Mg₃SeS₂ in Immm, #71 (calculated at 600 K) was studied in DFT (r2SCAN), where its lattice thermal conductivity within one 100 nm grain (a) equals 2.3 W/(m K), its lattice thermal conductivity within one 100 nm grain (b) equals 2.1 W/(m K) and its lattice thermal conductivity within one 100 nm grain (c) equals 1.9 W/(m K).
Within DFT (r2SCAN), AgPdNpO₆ in C2/c, #15 is found to have a volume of 13 Å³/atom.
Within hybrid DFT (HSE06), NbMo₃SSe₇ in P3m1, #156 (+1.6% equibiaxial strain in (0001)) is found to have a computed band gap of 0.0 eV.
Rb₃VO₃S in R3c, #161 was studied in r2SCAN+rVV10, where its electron density of states mass equals 9.7 m_e, its effective density of conduction states at 300 K equals 7.6e+20 per cm³, its distance to the next conduction band equals 0.00 eV, its hole mass equals 21 m_e, its hole density of states mass equals 21 m_e and its effective density of valence states at 300 K equals 2.5e+21 per cm³.
Within DFT (PBEsol), a (001) thin film of TiPdP (roughly 11 angstroms thick, using the ordered phase's crystallographic axes, outermost titanium atoms replaced by zirconium) is found to have a work function of 3.5 eV.
Within DFT (PBEsol), CdSnF₆ in R3̄, #148 is found to have a shear modulus (Hill average) of 15.16 GPa, a Young's modulus (Hill average) of 33.46 GPa, an elastic constant C11 of 28.26 GPa, an elastic constant C12 of -5.50 GPa and an elastic constant C13 of 15.98 GPa.
Within r2SCAN+rVV10, La₄SnAs₂Te in P2/m, #10 is found to have a states at the Fermi level per eV per atom of its element (Te 5s) of 0.00 and a states at the Fermi level per eV per atom of its element (Te 5p) of 0.022.
HfGa in Cmcm (no spin) was studied in DFT (r2SCAN), where its density equals 11.16 g/cm³, its cohesive energy equals 5.20 eV/atom and its states at Fermi level equals 0.454 per eV per atom.
Within DFT (r2SCAN), Mn₃SnN antiperovskite is found to have an elastic constant (C11) of 153 GPa, an elastic constant (C12) of 58.6 GPa and an elastic constant (C44) of 69.2 GPa.
Ba₂CuSb₂ in C2/m, #12 was studied in r2SCAN+rVV10, where its shear modulus equals 25.7 GPa, its Young's modulus equals 64.0 GPa, its Poisson ratio equals 0.24, its density equals 5.88 g/cm³, its hydrostatic bulk modulus equals 41.5 GPa and its universal anisotropy index equals 0.26.
Within DFT (r2SCAN), InGaF₆ in R3̄, #148 is found to have a highest polar longitudinal frequency of 633 cm-1.
Ta₂MnAl₃ in P6₃/mmc, #194 was studied in DFT (r2SCAN), where its net moment equals 0.0 μB/atom.
Ta3Se2 in Aem2 was studied in r2SCAN+rVV10, where its electron mass (along c) equals 0.32 m_e, its electron mass (along a) equals 1.4 m_e and its electron mass (along b) equals 1.6 m_e.
orthorhombic antiperovskite Ca₃AsN (calculated at 300 K) was studied in DFT (r2SCAN), where its lattice thermal conductivity equals 2.4 W/(m K), its isotopically pure lattice thermal conductivity equals 2.4 W/(m K), its lattice thermal conductivity in 100 nm grains equals 2.1 W/(m K), its lattice thermal diffusivity equals 1.3 mm²/s, its isochoric heat capacity equals 1.75 MJ/(m³ K) and its heat capacity weighted anharmonic linewidth percent of frequency equals 2.8.
The point defect V_Au (q = 0) in MgAu₂O₄ in C2/c, #15 (28 atoms/cell) was studied in hybrid DFT (HSE06), where its mean outward shift of the defect site's first shell of neighbours equals 0.182 Å and its largest shift of a host atom equals 0.527 Å.
Within r2SCAN+U, Sr₂Y₄Cu₂Fe₂O₁₃ in C2/c, #15 is found to have a hole mass (along c) of 0.87 m_e and a hole mass (along b) of 1.0 m_e.
Within AM05, Al4ZrGeS10 in Amm2 is found to have a hole mass (harmonic mean over directions) of 0.539 m_e.
Within DFT (r2SCAN), Lu₃Ru₂Cu in P4/mmm, #123 is found to have an interband ε2 (3 eV) of 8.9 and an interband ε2 (5 eV) of 11.
The (112̄0) surface plane of LaRuSbO₆ in P312, #149 (film thickness 5.3 Å) was studied in DFT (PBEsol), where its largest spin moment on one atom equals 0.240 μB.
NbPtGa in P63/mmc was studied in DFT (r2SCAN), where its states at Fermi level with spin-orbit coupling equals 0.55 per eV per atom.
MnRuCoAl in F4̄3m, #216 was studied in DFT (r2SCAN), where its net moment equals 0.8 μB/atom.
Li₆NBr₃ in P2₁/c, #14 was studied in DFT (r2SCAN), where its gap slope with pressure equals 101 meV/GPa, its computed gap slope with log volume equals -2.52 eV, its computed least direct gap slope with log volume equals -2.52 eV and its hydrostatic bulk modulus equals 25.1 GPa.
the Pm3̄m CsPbF₃ (110)/I4̄2d CuInS₂ (101) heterojunction was studied in r2SCAN+rVV10 with HSE06 band edges, where its valence offset (film less substrate) equals -0.251 eV and its conduction offset (film less substrate) equals 1.32 eV.
Within r2SCAN+rVV10, claudetite II (diarsenic trioxide) is found to have a volume of 16 Å³/atom. Experiment gives it a volume of 16.25 Å³/atom (100 K, diffraction).